Computed values

With LDA, we obtain for ordered InSe0.25S0.75 in Cm (+1% biaxial strain in the (100) plane, other dimensions held) a strain energy per atom of 1.656 meV/atom and an average of the two in-plane principal stresses (tension taken as positive) of 0.995 GPa.
Calculations on NaUO5B(1 0 0) in Pbcm (outermost layer Na, subsurface O, from the bulk band edges) with r2SCAN yield an E_vac − E_VBM of 6.33 eV.
Calculations on intermetallic CoIrAl2 in P4/mmm with r2SCAN yield an EFG asymmetry parameter η at the Co site of 0.00, an aluminum electric field gradient (V_zz) of -0.11 ×10²¹ V/m² and an EFG asymmetry parameter η at the Al site of 0.00.
With r²SCAN+rVV10, we obtain for Ba3Nb2O8(01-12) [R-3m] grown on Ag2O(110) [Pn-3m] an ideal work of separation of 1.08 J m⁻², a closest atomic contact across the interface of 2.08 angstrom and an interface dipole barrier of -0.753 eV.
With PET-OMat-S (machine-learned potential), we obtain for intermetallic Fe3Ga in Immm (-1% uniaxial strain along [010]) (remark: doubtful: it relaxed to a cell whose proportions differ from the given one's by over 8%) a mean atomic volume of 12.2 Å^3/atom. Experimentally, unstrained Fe3Ga (Pm-3m) has a volume of 12.67 Å³/atom (diffraction).
With isotropic Eliashberg theory in r²SCAN, we obtain for beta-strontium disilicide (spin-orbit: if heavy) a T_c (isotropic Migdal–Eliashberg) of 0.3 K. When it is measured, the superconducting temperature is 3.1 K.
Calculations on intermetallic Ag4Hg5Al in P4/mmm (on the lattice of Ag4Zn5Al) with MS-B86bl (remark: doubtful) yield an electronic DOS in a window of about ±0.2 eV centered on the Fermi energy of 0.253 states/eV per atom.
Calculations on Ca4Cd3Pb in I4/mmm with r2SCAN yield a mean atomic volume of 28.2 Å^3/atom.
Calculations on Pbcn Mo2C(010) on P42/mnm TiO2(101) with r²SCAN+rVV10 (remark: this method failed a lab check: work of separation) yield an ideal work of separation of 2.80 J m⁻².
Calculations on intermetallic BaCa2Au4 in Immm with r2SCAN yield an absolute value of the nuclear quadrupole coupling constant of calcium of 0.608 MHz and a position of the highest-frequency peak in the calcium NQR spectrum of 0.124 MHz.
With r²SCAN+U, we obtain for the (010) surface of BaVOF4 in Fdd2 (ending in F over OF) a surface relaxation Δz of the outer F atoms (relative to the slab center, outward positive) of -0.09 angstrom.
With r²SCAN+rVV10, we obtain for C20H26O16Zn2(0 0 1) in P-1 (outermost layer 2 H, subsurface O) a surface energy per unit area of 0.38 J m⁻².
Calculations on Ru2Ni2La2PbSrO12 in P-1 with r2SCAN yield a bulk modulus K of 165 GPa.
With r2SCAN, we obtain for intermetallic Y2AlSn in Amm2 a Sn 5p PDOS per atom integrated over occupied states of 3.1 and an occupied Sn 5p band center relative to the Fermi level of -2.44 eV.
Calculations on intermetallic PtNiAl2 in I-4m2 with PBEsol+DMFT yield a maximum dynamically screened moment of a d shell in the paramagnetic state of 0.032 μB, a largest instantaneous d-shell moment m_inst of 0.956 μB and a quasi-particle mass in units of the bare band mass of 1.121.
Calculations on DyNiGa in Pnma with r2SCAN yield a hyperbolic bandwidth of 0.00 eV and a ⟨ε_2^inter⟩ (800–2500 nm) of 42.
Calculations on strontium tin oxide (SrSnO3) in Imma (+2.25% shear strain between [001] and [100]) with PBEsol yield a lowest Γ-point phonon frequency excluding acoustic modes (imaginary reported as negative) of 81.52 1/cm, a one-third of the trace of the high-frequency dielectric tensor of 4.472 and a static refractive index n(0) averaged over directions of 2.115.
With HSE12, we obtain for intermetallic TiNbZn2 in P4/mmm a bulk modulus K of 137 GPa.
With r²SCAN+rVV10 with HSE06 band edges, we obtain for substitutional La on the Ge site in ordered GeSe0.75S0.25 in P-1 (site 2i at 0.24 0.87 0.38, in the growth that favours it most) (remark: further charges may be stable) a charge-state +1 formation energy (E_F at the VB maximum) of 0.52 eV and a charge-state 0 formation energy (E_F at the VB maximum) of 1.96 eV.
Calculations on Sc6CoP2 in P-62m with r2SCAN yield an unscreened intraband plasma energy of 2.05 eV, an unscreened plasma energy (minimum over polarisation directions) of 1.36 eV, a lowest plasmon energy of 15.98 eV, a total solar absorptance of an opaque surface of 51 %, a VLT (10 nm film) of 31 % and a hyperbolic bandwidth of 0.00 eV.
With r2SCAN, we obtain for 4H-germanium in P63/mmc a calculated lowest direct band-gap energy E_dir of 0.267 eV.
With r2SCAN, we obtain for intermetallic ScV4Mn5 in P4/mmm a reflectance at 450 nm of 46 %, a reflectance at 550 nm of 46 %, a reflectance at 633 nm of 48 % and a reflectance at 650 nm of 49 %.
With r²SCAN+rVV10, we obtain for MnGeSe3 in R-3 a saturation magnetization of 0.41 T and a spin polarization at the Fermi level of 100 %.
Calculations on Cu2WTe4 in P-42m (at 300 K) with r²SCAN+rVV10 yield a median mean free path of heat carriers of 53 nm, a median speed of heat-carrying phonons of 1.5 km s⁻¹ and a median phonon scattering time for heat-carrying modes of 31 ps.
Calculations on the magnesium mercury sulfide MgHg5S6 in R32 with TASK yield a harmonic mean of the directional hole effective masses of 0.659 mₑ.
With r2SCAN, we obtain for the Zr 3d photoelectron line of zirconium pyrovanadate (ZrV2O7) in Pa-3 (reference: zirconium, in space group 194) a VBM-referenced binding energy (BE) of 179.55 eV, a ΔBE of 0.75 eV, an initial-state core-level shift of -1.49 eV and a core-hole screening contribution to the binding energy shift of 2.24 eV.
With r2SCAN, we obtain for intermetallic Ca2IrCu3Sn4 in P-4m2 a first-neighbor distance r(Cu–Sn) of 2.53 angstrom, a first-neighbor distance r(Ir–Sn) of 2.62 angstrom and a first-neighbor distance r(Ca–Sn) of 3.36 angstrom.
Calculations on C10H30N4NiO6 in P-1 with r²SCAN+rVV10 yield a mean atomic volume of 7.8 Å^3/atom.
With r2SCAN, we obtain for HfTaSi2P2 in P4mm an enthalpy of formation of -0.74 eV/atom.
Calculations on hole transport in cesium silver chloride CsAgCl3 in I4/mmm with HSE06 with spin–orbit coupling yield a thermopower S with 1e+18 carriers/cm³ at room temperature of -5 uV/K, a thermopower S with 1e+19 carriers/cm³ at room temperature of -5 uV/K, a thermopower S with 1e+20 carriers/cm³ at room temperature of -5 uV/K and a thermopower S with 1e+21 carriers/cm³ at room temperature of 2 uV/K.
With r2SCAN, we obtain for Hf2MnFe in Fm-3m a single-crystal elastic constant C11 of 132 GPa, a single-crystal elastic constant C12 of 73.1 GPa and a single-crystal elastic constant C44 of 47.0 GPa.
With PBEsol+DMFT, we obtain for intermetallic BaRh2Zn3 in P6/mmm a maximum dynamically screened moment of a d shell in the paramagnetic state of 0.022 μB, a largest instantaneous d-shell moment m_inst of 0.962 μB and a quasi-particle mass in units of the bare band mass of 1.061.